r²SCAN gives the (0001) 6H-RuBaO$_{3}$ surface (terminated by a half-occupied layer of Ru, with 3 O beneath) a mean tensile surface stress (τ$_{11}$ + τ$_{22}$)/2 of -1.3 N/m.
r²SCAN+rVV10 predicts that YbAgK$_{2}$Cl$_{6}$ in R-3m, rhombohedral has a 3p orbital population per K atom (occupied states) of 6.0, a DOS-weighted average of E − E$_{VBM}$ over occupied K 3p states of -13.01 eV, a 4d orbital population per Ag atom (occupied states) of 9.8, a DOS-weighted average of E − E$_{VBM}$ over occupied Ag 4d states of -1.94 eV, a 5d orbital population per Yb atom (occupied states) of 1.9 and a 4f orbital population per Yb atom (occupied states) of 13.2.
r²SCAN+U gives SrMn2O4 in Pbcm a ΔE$_{hull}$ of 6 meV atom⁻¹ and a ρ of 5.19 g cm⁻³.
r²SCAN gives CsAg2CeF8 (cesium silver cerium fluoride) in I422, #97 a spontaneous magnetization of 0.056 T and a P(E$_{F}$) of -100 %.
PBEsol gives the (100) ordered Mg$_{0.8}$Zn$_{0.2}$Se surface in I-4m2, tetragonal (d$_{slab}$ = 6.2 Å) a surface energy of 0.51 J m⁻².
r²SCAN+rVV10 with HSE06 band edges predicts that V$_\text{N}$ in C$_{11}$H$_{13}$ClN$_{2}$O$_{2}$ in P2$_{1}$, monoclinic (Wyckoff site 2a, x = 0.15, y = 0.18, z = 0.61) (remark: further charges may be stable) has a (0/-1) thermodynamic transition level above the valence band edge of 3.10 eV and a (0/-1) thermodynamic transition level below the conduction band edge of 1.08 eV.
r²SCAN+U+rVV10 predicts that ordered Rb$_{1.5}$Li$_{0.5}$CoBr$_{4}$ in P-3m1, trigonal has an average on-site plus induced spin moment μ$_{s}$ per Co of 3 μ_B.
HSE06 gives neutral P$_\text{Ga}$ (site 3 of 4) in Al$_{3}$Ga$_{4}$P$_{4}$As$_{3}$ in Cm, monoclinic (cell size N$_{atoms}$ = 42) an average nearest-neighbor outward relaxation at the defect site of 0.048 Å and a maximum change in position of a host atom of 0.224 Å.
r²SCAN predicts that Mg2Pd2Sn in P4/mbm has a N(E$_{F}$) of 0.31 per eV per atom.
r²SCAN with spin–orbit coupling gives holes in ZrOF2 in Pca21 a S at carrier concentration 1e+18 cm⁻³ and T = 300 K of 658 uV/K, a S at carrier concentration 1e+19 cm⁻³ and T = 300 K of 460 uV/K, a S at carrier concentration 1e+20 cm⁻³ and T = 300 K of 263 uV/K and a S at carrier concentration 1e+21 cm⁻³ and T = 300 K of 98 uV/K.
HSE06 predicts that Mn on Ga's site next to interstitial H in wurtzite GaN in P63mc (remark: shallow levels aren't counted) has a highest stable q of 2 e and a most negative thermodynamically stable charge state of 0 e.
r²SCAN gives the (101) Zn$_{5}$Pd$_{4}$Hf surface in P4/mmm, tetragonal (d$_{slab}$ = 6.0 Å) a surface energy of 1.67 J m⁻².
r²SCAN predicts that CaSr$_{2}$SbO$_{6}$ in C2/m, monoclinic has a ρ of 5.01 g cm⁻³.
r²SCAN shifted to the HSE06 gap gives RhOF in P2$_{1}$, monoclinic a calculated onset energy in excess of the band gap E$_{g}$ of 0.20 eV, an absorption threshold for vertical transitions at α = 10 μm⁻¹ of 1.78 eV, an optical absorption coefficient for vertical transitions at a wavelength of 589 nm of 63 per μm and an ideal solar cell efficiency η (thickness L = 0.5 μm, direct absorption) of 24.6 %.
r²SCAN predicts that cubic BiBaO$_{3}$ in Fm-3m, cubic has an ω$_{p}$ of 0.50 eV, a √⟨v_F²⟩ of 2.56 ×10⁵ m/s and a λ × ρ$_{0}$ of 571 ×10⁻¹⁶ Ω m².
In experiments on MoHgO4 (C2/c), the volume is 13.58 Å³/atom (diffraction). r²SCAN gives MoHgO$_{4}$ in C2/c, monoclinic a volume per atom of 13.8 Å³/atom.
r²SCAN+rVV10 predicts that Tl$_\text{Hg}$ in AlGaHgS$_{3}$Se in P1, triclinic (1 out of 5) has a net μ$_{spin}$ per cell of 0.999 μ_B and a maximum site-projected spin moment of 0.205 μ_B.
HSE06 with spin–orbit coupling predicts that electrons in AgZrF5 in Immm has a S at carrier concentration 1e+18 cm⁻³ and T = 600 K of -557 uV/K, a S at carrier concentration 1e+19 cm⁻³ and T = 600 K of -361 uV/K, a S at carrier concentration 1e+20 cm⁻³ and T = 600 K of -190 uV/K and a S at carrier concentration 1e+21 cm⁻³ and T = 600 K of -126 uV/K.
r²SCANh predicts that ordered ZnI$_{1.5}$Br$_{1.5}$ in C2, monoclinic has a static ε$_{r}$ of 6.7.
r²SCAN with HSE06 band edges gives N$_\text{S}$ in ordered AgGaSe$_{1.5}$S$_{0.5}$ in C2, monoclinic (at the chemical potential limit most favorable to the defect) a formation energy with the Fermi level at midgap of 2.38 eV.
r²SCAN gives AuPdMn in Cm, monoclinic an orbital-resolved DOS at E$_{F}$ for Mn 3d (eV⁻¹ per Mn atom) of 0.25, an orbital-resolved DOS at E$_{F}$ for Pd 4d (eV⁻¹ per Pd atom) of 0.13 and an orbital-resolved DOS at E$_{F}$ for Au 5d (eV⁻¹ per Au atom) of 0.053.
r²SCAN+rVV10 shifted to the HSE06 gap predicts that 2H-MoSeS in P6$_{3}$mc, hexagonal has a real part of the refractive index at 589 nm with the electric field perpendicular to c of 5.11 and an index of refraction for c-polarized light (589 nm) of 3.32.
r²SCAN with spin–orbit coupling gives VMgP$_{2}$O$_{7}$ in C2, monoclinic an orbital moment μ$_{L}$ of V for b-axis magnetisation of -0.029 μ_B.
r²SCAN with HSE06 band edges gives Zn$_\text{i}$ in Zn$_{3}$CaO$_{4}$ in Cm, monoclinic (at the chemical potential limit most favorable to the defect) (remark: further charges may be stable) a formation energy E$_{f}$ of the defect with charge +2 for a Fermi level at the top of the valence band of -3.52 eV and a formation energy E$_{f}$ of the defect with charge 0 for a Fermi level at the top of the valence band of 2.31 eV.
r²SCAN+rVV10 predicts that C$_{2}$H$_{12}$BI$_{3}$N$_{2}$ in P2$_{1}$/m, monoclinic has a CBM effective mass of 0.21 m_0.
r²SCAN+rVV10 predicts that GaSe(0001) [P6$_{3}$/mmc] on top of BeSe(111)A has a work of separation of 0.331 J m⁻², a minimum interfacial distance of 3.00 Å and an interface dipole potential step ΔV of -0.539 eV.
HSE06 predicts that Sn$_{2}$AuNi$_{2}$ in P3m1, trigonal (at p = 3 GPa) has a minimum optical phonon frequency ω$_{min}$ at the Γ point (imaginary modes negative) of 73.21 1/cm.
MS2 gives CdPbSe$_{2}$ in P4/mmm, tetragonal a DOS near E$_{F}$ (about ±0.2 eV) of 0.149 states/eV per atom.
r²SCAN predicts that MgPd2Al in P4/mmm has a mean atoms-in-molecules (AIM) charge on Mg of 1.58 e, a mean atoms-in-molecules (AIM) charge on Pd of -1.73 e and a mean atoms-in-molecules (AIM) charge on Al of 1.87 e.
r²SCAN gives Ce$_{4}$N$_{2}$Se$_{3}$ in C2/c, monoclinic (T = 600 K) a lattice thermal conductivity of 1.2 W/mK, a phonon thermal conductivity of the isotopically pure crystal of 1.2 W/mK, a lattice thermal conductivity at a grain size of 100 nm of 0.98 W/mK, a phonon thermal diffusivity of 0.70 mm²/s, a volumetric heat capacity at constant volume of 1.67 MJ/(m³ K) and a heat-capacity-weighted phonon–phonon linewidth in per cent of frequency of 3.0.
MACE-MPA-0 (machine-learned potential) gives MgCd3Hg2Te6 in P3m1 (+1.2% uniaxial strain along [1-100]) a strain energy E$_{s}$ of 0.571 meV atom⁻¹ and a uniaxial tensile stress (negative in compression) of 0.424 GPa.
r²SCAN predicts that Ag$_{3}$AsS$_{4}$ in I-42m, tetragonal has a mean atoms-in-molecules (AIM) charge on Ag of 0.46 e, a mean atoms-in-molecules (AIM) charge on As of 1.15 e and a mean atoms-in-molecules (AIM) charge on S of -0.64 e.